Task: estimate the r2SCAN result for LaRh₂Cu₄ (I4/mmm, No. 139).
Answer: field gradient Vzz (Cu) -5.04 ×10²¹ V/m², field gradient's asymmetry (Cu) 0.89, quadrupole coupling size (Cu) 26.8 MHz and highest NQR line (Cu) 15.1 MHz

Q: What does r2SCAN give for Ca₃Pd₂ (R3̄, No. 148)?
A: The nearest neighbours (Pd–Pd) is 2.85 Å and the nearest neighbours (Ca–Pd) is 2.92 Å.

Task: estimate the r2SCAN result for C54 TiGe₂.
Answer: zero point swelling 0.52 % of volume, volume at 300 K 16.02 Å³/atom, density at 300 K 6.67 g/cm³, static bulk modulus 119 GPa, bulk modulus at 0 K 116 GPa and bulk modulus at 300 K 112 GPa
Experiment gives it a volume of 15.97 Å³/atom (diffraction) and a density of 6.69 g/cm³ (TiSi2 type, X-ray).

Task: estimate the r²SCAN+rVV10 with HSE06 band edges result for KMnF₃ (100) [Pm3̄m] grown on BiOI (001) [P4/nmm].
Answer: valence offset (film less substrate) 0.765 eV and conduction offset (film less substrate) 3.83 eV